Simulation summary

| formula | space group | case | experiment | method | remark | result |
|---|---|---|---|---|---|---|
| CaCo(CO3)2 | R-3 | (0001) surface, ending in half a plane of Co over CO3, from the bulk band edges | - | HSE06 | - | surface electron affinity 2.31 eV |
| AuGe(PO4)2 | C2/m | - | - | r2SCAN | - | density 5.29 g/cm³ |
| c-hafnium(IV) nitride | - | - | band gap 1.8 eV (at an unstated temperature, by x-ray absorption and emission) | r2SCAN | - | computed least direct gap 1.35 eV |
| monoclinic C8H16CaO9P2 | C2/c | - | - | r2SCAN+rVV10 | - | field gradient Vzz (Ca) -1.57 ×10²¹ V/m²; field gradient's asymmetry (Ca) 0.25; quadrupole coupling size (Ca) 1.54 MHz; highest NQR line (Ca) 0.329 MHz; field gradient Vzz (P) 3.76 ×10²¹ V/m²; field gradient's asymmetry (P) 0.31 |
| tetragonal calcium tin arsenide (CaSn2As) | P4/mmm | fixed CaSn2Sb cell | - | HSE06 | - | lowest optical phonon at the zone centre (negative if imaginary) -44.84 cm⁻¹ |
| rhombohedral nickel metasilicate | R-3 | - | - | HSEsol | - | lowest optical phonon at the zone centre (negative if imaginary) 213.8 cm⁻¹ |
| trigonal nickel gallium selenide (NiGa2Se4) | P-3m1 | - | - | r2SCAN+rVV10 | - | barrier to sliding 1.40 meV/Å²; barrier to sliding, at the harder gap if there are two 1.40 meV/Å² |
| Mg3VO4 | P2/c | - | - | r2SCAN+rVV10 | doubtful | hole mass (harmonic mean over directions) 3.815 m_e |
| C6H11NO3 | P21 | - | - | r2SCAN+rVV10 | - | distance to the next valence band 0.00 eV |
| rhombohedral FeSb3P6O24 | R3 | - | - | r2SCAN+U | - | electron density of states mass 8.5 m_e; effective density of conduction states at 300 K 6.2e+20 per cm³; distance to the next conduction band of its spin 0.00 eV; distance to the conduction bottom of the other spin 0.11 eV; hole mass 11 m_e; hole density of states mass 10 m_e |
| cubic strontium tin oxide (Sr6SnO8) | Fm-3m | O-site vacancy (V_{O}), Wyck. 24e, frac. coords 0.21 0 0, defect's lowest-energy growth limit | - | r2SCAN with HSE06 band edges | further charges may be stable | formation energy with Fermi level in mid gap 0.35 eV |
| In5GaAs2Bi4 | C2 | - | - | rVV10 | - | density of states within about 0.4 eV of the Fermi level 0.130 states/eV per atom |
| orthorhombic ordered W0.5Mo0.5Se2 | Cmm2 | - | - | r2SCAN+rVV10 and r2SCAN | - | electron Frohlich coupling 0.025; electron polaron binding 0.87 meV; electron polaron mass 0.74 m_e; hole Frohlich coupling 0.029; hole polaron binding 0.99 meV; hole polaron mass 0.97 m_e |
| triclinic CrB6H16 | P-1 | - | - | r2SCAN+rVV10 | - | bulk modulus 12 GPa |
| orthorhombic strontium yttrium selenide (SrY2Se4) | Pnma | - | - | r2SCAN+rVV10 and r2SCAN | - | strongest infrared line 152 cm-1; strongest infrared line's intensity 605 km/mol; total infrared intensity 2202 km/mol; highest polar longitudinal frequency 258 cm-1 |
| rhombohedral strontium magnesium platinum oxide (Sr3MgPtO6) | R-3c | N on the O site (N_{O}) | - | r2SCAN with HSE06 band edges | - | emission width at 300 K (electron capture at charge 0) 0.55 eV |
| orthorhombic Tm3B5O12 | Pmna | F on the O site (F_{O}), Wyck. 4h, x/a = 0, y/b = 0.24, z/c = 0.93, allowed chemical potentials that minimize the defect's E_f | - | r2SCAN with HSE06 band edges | - | formation energy with Fermi level at valence band top (charge +1) -3.27 eV; formation energy with Fermi level at valence band top (charge 0) 2.96 eV; formation energy with Fermi level at valence band top (charge -1) 8.43 eV |
| LaFeO3(110) (Pnma)/MoSe2(0001) (P63/mmc) interface | - | - | - | r2SCAN+rVV10 | - | work of separation 0.375 J/m²; shortest distance across 3.16 Å; interface dipole -0.0865 eV |
| C54-titanium disilicide | - | dilute limit of Te doping | - | r2SCAN | it replaces Si; with a chemical potential of 0.0 eV for the replaced atom | heat of solution from its element 1.25 eV |
| orthorhombic AlAgTeSe | I212121 | Si on the Al site (Si_{Al}) | - | HSE06 | - | transition level above valence band (+1/-1) 1.80 eV; transition level below conduction band (+1/-1) 0.27 eV |
| tetragonal Ba-Mg-Ag compound Ba4Mg3Ag | P4/mmm | - | - | r2SCAN | metallic, and in good metals electrons carry most of the heat | bulk over shear modulus 1.71; longitudinal sound speed 2.92 km/s; transverse sound speed 1.68 km/s; mean sound speed 1.86 km/s; Debye temperature 162 K; minimum lattice thermal conductivity 0.30 W/(m K) |
| type-IV clathrate silicon | - | - | Si (Fd-3m): volume 20.02 Å³/atom (diffraction) | r2SCAN | - | volume 23.2 Å³ per atom |
| Li7Nb8O24 | P1 | - | - | r2SCAN | - | electron density of states mass 7.1 m_e; effective density of conduction states at 300 K 4.8e+20 per cm³; distance to the next conduction band of its spin 2.58 eV; distance to the conduction bottom of the other spin 2.62 eV; hole mass 7.6 m_e; hole density of states mass 5.7 m_e |
| tetragonal La-Zn-Ga compound La2ZnGa | P4/mmm | - | - | r2SCAN | - | absorption of a small sphere in water (400 to 700 nm) 16 μm²/μm³; absorption of a small sphere in water (700 to 1350 nm) 4.2 μm²/μm³ |